First-principles data

Calculations on MnNa2Ge2Se6 (I4/mcm, no. 140) with HSEsol yield a unit cell dimension a of 7.899 Å and a length of lattice vector c of 18.875 Å. Experiment gives MnNa2Ge2Se6 (I4/mcm) a = 7.772, c = 19.077 Å (153 K, diffraction).
With DFT-r2SCAN, we obtain for AgPtPdSc (Pmmm, no. 47) a total DOS at the Fermi energy calculated with SOC of 0.15 per eV per atom.
Calculations on HfMnO3 (R-3, no. 148) with DFT-HSE06 yield a maximum magnitude of the atomic-sphere moment μ(Mn) of 4.24 Bohr magnetons.
Calculations on GaZn2Mg (P4/mmm, no. 123) with DFT-r2SCAN yield a reflectance dip wavelength of 720 nm and a R_min at the reflectivity dip of 79 %.
With DFT-r2SCAN, we obtain for TiZrC (F-43m, no. 216) a mean atomic volume of 16 Å³/atom.
Calculations on holes in CuC4ONH7Cl (C2/m, no. 12) with HSE06 + spin-orbit coupling (remark: The holes are so heavy that they may hop rather than move in bands, which the calculation assumes) yield a (PF/τ)_max (300 K) of 11 ×10¹⁰ W/(m K² s), a (PF/τ)_max (600 K) of 11 ×10¹⁰ W/(m K² s) and a (PF/τ)_max (900 K) of 9.8 ×10¹⁰ W/(m K² s).
With r2SCAN + spin-orbit coupling, we obtain for Mg2HgTe3 (Cc) a r2SCAN band gap with spin-orbit coupling of 1.51 eV.
Calculations on Cs2Si2Te2Se3 (P213, no. 198) with r2SCAN+rVV10 yield a magnetic moment of 0.0 μ_B/atom.
With r2SCAN with HSE06 band edges, we obtain for Al_i in zinc-blende AlP (F-43m, no. 216) an E(0/+1) - E_VBM of 2.24 eV and an E_CBM - E(0/+1) of 0.05 eV.
Calculations on W2AgLaO8 (P-1, no. 2) with DFT-r2SCAN yield a minimum tungsten–oxygen bond distance d_min of 1.77 Å, a minimum silver–oxygen bond distance d_min of 2.22 Å and a minimum lanthanum–oxygen bond distance d_min of 2.39 Å.
Calculations on Fe3Ge2O8 (P21/c, no. 14) (at 600 K) with r2SCAN+U yield a cutoff frequency for 50% of the phonon heat transport in 100 nm grains of 69 1/cm and a cutoff frequency for 90% of the phonon heat transport in 100 nm grains of 162 1/cm.
With DFT-HSE06, we obtain for Zr4SrSe8 (R-3m, no. 166) a calculated energy band gap of 0.0 eV.
With DFT-r2SCAN, we obtain for Al6Cu6La (Immm, no. 71) a G of 80.2 GPa, an E of 195 GPa, a Poisson's ratio ν of 0.22, a mass density of 5.88 g/cm^3, a bulk modulus B of 116 GPa and a universal elastic anisotropy (A_U) of 0.16.
Calculations on BaCuZnGe2 (I-4m2) with DFT-r2SCAN yield a Ge 4s PDOS per atom integrated over occupied states of 1.6, a normalized first moment of the occupied Ge 4s projected density of states about E_F of -8.43 eV, a Ge 4p PDOS per atom integrated over occupied states of 3.6 and a normalized first moment of the occupied Ge 4p projected density of states about E_F of -2.57 eV.
With HSEsol, we obtain for RuPd5 (P-62m) a density of states within about 0.2 eV of the Fermi energy of 1.093 states/eV per atom.
With RS-DDH, we obtain for Cs2TeCl4I2 (I4/mmm, no. 139) a calculated energy band gap of 3.4 eV.
With DFT-r2SCAN, we obtain for Ca2BiScO6 (P21/c) a mean atomic volume of 13 Å³/atom.
Calculations on FeTeCl7 (P1, no. 1) with r2SCAN+U+rVV10 yield a hole effective mass at 7° from [110] of 2.7 m0, a hole effective mass at 14° from [1−10] of 4.9 m0 and a valence-band hole effective mass at an angle of 9° to c of 9.1 m0.
Calculations on CdZnO2 (P3m1) with DFT-r2SCAN yield a mean atomic volume of 14 Å³/atom.
Calculations on MoMnGe (I4/mmm) with DFT-r2SCAN yield a density of states at the Fermi level of 0.49 per eV per atom.
Calculations on Hf2InN (R3m) with vdW-DF3-opt2 yield a density of states within about 0.4 eV of the Fermi energy of 0.370 states/eV per atom.
With DFT-HSE06, we obtain for CsAtCl6 (R-3m, no. 166) a calculated lowest direct bandgap of 3.50 eV, a calculated E_g (with SOC) of 1.98 eV and a calculated direct band gap with SOC of 1.98 eV.
Calculations on dilute Ti_Fe in orthorhombic FeB4 with DFT-r2SCAN (remark: with a chemical potential of -0.53 eV for the replaced atom) yield a ΔH_sol (elemental solute reference) of -1.48 eV.
With DFT-r2SCAN, we obtain for SiC1.103N0.462 glass (density 2.708 g/cm³) (remark: a learned potential made the glass) a static relative permittivity of 11.720.